First-principles data

tetragonal Pd₃Al₂ (I4/mmm)
functional: PET-OMAD-S (machine-learned potential)
bulk modulus: 159 GPa

orthorhombic Fe₅RuPd₄ (Cmmm)
functional: MACE-MPA-0 (machine-learned potential)
bulk modulus: 165 GPa

monoclinic Ni₂Mn₃O₈ (C2/m)
functional: r2SCAN+U
bulk modulus: 157 GPa

rhombohedral Sr₆YRh(BO₃)₆ (R3̄)
functional: r²SCAN
bulk modulus: 92 GPa

orthorhombic La₄SiO₂ (Cmcm)
functional: r²SCAN
bulk modulus: 81 GPa

orthorhombic Cu₄Au₃Al (Immm)
functional: r²SCAN
bulk modulus: 156 GPa

trigonal Zr₂Ni₄GaSb (P3̄m1)
functional: r²SCAN
bulk modulus: 162 GPa

monoclinic NiCr₃(PO₄)₄ (Pm)
functional: r2SCAN+U
bulk modulus: 84 GPa

BiCuOSe (P4/nmm)
functional: revTPSS, Reuss's bound, as under hydrostatic pressure
bulk modulus: 85 GPa
experimental value: bulk modulus = 83 GPa (powder, synchrotron XRD in diamond anvil cell)

rhombohedral CaLa₂HfO₆ (R3)
functional: r²SCAN
bulk modulus: 115 GPa

orthorhombic ScNi₅Al₇ (Imm2)
functional: r²SCAN
bulk modulus: 146 GPa

V6CrMn (Amm2)
functional: r²SCAN
bulk modulus: 97 GPa

Mg6NbV2Pb3 (C2/m)
functional: PBEsol
bulk modulus: 64 GPa

monoclinic Ga₂S₅ (C2/m)
functional: r2SCAN+rVV10
bulk modulus: 25 GPa

tetragonal RbMg₄Bi₃ (P4/mmm)
functional: r²SCAN
bulk modulus: 22 GPa

MnCd (Pm-3m)
functional: r²SCAN
bulk modulus: 78 GPa